Calculations on kesterite Ag2SnTe4Zn (+2.25% biaxial strain parallel to (001)) with r2SCAN+SOC yield a theoretical direct band gap of 0.207 eV.
With HSE06+D3(BJ), we obtain for ScSI (R-3m) (on the lattice of YSI) a theoretical direct band gap of 3.158 eV.
With hybrid DFT (HSE06), we obtain for orthorhombic-I zirconium dioxide (applied [010]–[001] shear of +3%) a theoretical direct band gap of 5.525 eV. When unstrained ZrO2 (monoclinic, P21/c) is measured, the smallest direct gap is 5.3 eV (electron energy loss spectroscopy).
Calculations on ordered In0.8Ga0.2P0.8As0.2 (Imm2) with hybrid DFT (HSE06) yield a theoretical direct band gap of 1.216 eV and a reciprocal of the direction-averaged inverse hole effective mass of 0.172 m₀.
Calculations on Mg2PbSe2Te (Immm) with GLLB-SC yield a theoretical direct band gap of 2.153 eV.
Calculations on HI2K (I4/mcm) with HSE12s yield a theoretical direct band gap of 4.704 eV and a reciprocal of the direction-averaged inverse hole effective mass of 0.806 m₀.
With hybrid DFT (HSE06), we obtain for PbV2O6 (P-31m) a theoretical direct band gap of 1.581 eV. In experiments on PbV2O6 (Pnma), the band gap is 2.6 eV.
Calculations on AsNiSc (F-43m) with r2SCAN0 yield a theoretical direct band gap of 2.223 eV.
Calculations on BeSeO4 (beryllium selenate) (I-4) with DFT (PBEsol) yield a theoretical direct band gap of 4.453 eV.
Calculations on AlLaO5Ti (C2/c) (with the lattice vectors of LaAlSiO5) with DD-r2SCANH yield a theoretical direct band gap of 6.183 eV and a median photon energy hν for optical transitions of 11.38 eV.
With DD-RSH-CAM, we obtain for CdHg4MgSe2Te4 (C2) a theoretical direct band gap of 2.105 eV.
With r2SCAN+D3(BJ)-ATM, we obtain for C10H12As2O4 (P-1) a theoretical direct band gap of 4.144 eV.
With DFT (r2SCAN), we obtain for F5Fr2Rh (P4/mmm) (-1% biaxial strain parallel to (001)) a theoretical direct band gap of 0.771 eV.
With MS-B86bl, we obtain for LiNbS3 (R3c) a theoretical direct band gap of 1.295 eV.
Calculations on InGa4P3As2 (Imm2) with hybrid DFT (HSE06) yield a theoretical direct band gap of 1.729 eV.
With MN15, we obtain for β-beryllia (uniaxially strained by +1% along [110]) a theoretical direct band gap of 10.68 eV, a strain energy of 0.682 meV atom⁻¹ and a uniaxial stress (+ tensile, − compressive) of 3.293 GPa. In the lab, unstrained BeO (P63mc) shows a band gap of 10.6 eV.
Calculations on Br2ClInSr (P21/m) with HSE12s yield a theoretical direct band gap of 3.658 eV.
Calculations on GaAl6Sb4As3 (R3m) with vdW-DF-C09 yield a theoretical direct band gap of 0.330 eV.
With HLE17, we obtain for MgAs2O6 (P-421m) a theoretical direct band gap of 0.390 eV.
Calculations on Ag2HgBr2I2 (P1) (+0.75% biaxial strain in the (010) plane) with DFT (r2SCAN) yield a theoretical direct band gap of 1.582 eV.
With HISS, we obtain for C8H10N2 (P21/c) a theoretical direct band gap of 8.473 eV and a reciprocal of the direction-averaged inverse hole effective mass of 1.558 m₀.
Calculations on alpha-mercuric sulfide with GW (G0W0 from PBE) yield a theoretical direct band gap of 2.288 eV. Experimentally, it has a band gap of 2.1 eV (cinnabar (alpha), direct).
Calculations on a (11-20) slab of Tl2GeF6 (thallium hexafluorogermanate) (P-3m1) (11.6 Å thick layer) with HSE12 yield a theoretical direct band gap of 6.301 eV.
With hybrid DFT (HSE06), we obtain for chalcopyrite Ga0.5Al0.5As a theoretical direct band gap of 2.106 eV.
With DSH, we obtain for GeC (P42/mnm) a theoretical direct band gap of 3.438 eV.
Calculations on the (010) surface of InAl3Sb4 (Cm) (6.6 Å film) with hybrid DFT (HSE06) yield a theoretical direct band gap of 0.765 eV.
With hybrid DFT (HSE06), we obtain for α-Zn2V2O7 (C2/c) a theoretical direct band gap of 4.358 eV.
Calculations on C5H4N2O3S2 (P-1) with HSE06+D3(BJ) yield a theoretical direct band gap of 3.444 eV.
Calculations on HfPt2Se8Sn (P2/m) with r2SCAN+rVV10 yield a theoretical direct band gap of 0.987 eV.
With DFT-LDA, we obtain for AlAs2B (P3m1) (remark: doubtful: the gap is so narrow that the bands may be crossed or inverted) a theoretical direct band gap of 0.040 eV.
Calculations on the MoN3Y(110) surface (P21/m) (11.9 Å thick layer) with hybrid DFT (HSE06) yield a theoretical direct band gap of 2.453 eV.
With HSE03, we obtain for chalcopyrite AgAlSe2 (I-42d) (+1% uniaxial strain along [001], other dimensions held) a theoretical direct band gap of 2.094 eV and a median photon energy hν for optical transitions of 6.238 eV. In experiments on unstrained AgAlSe2 (I-42d), the band gap is 2.55 eV.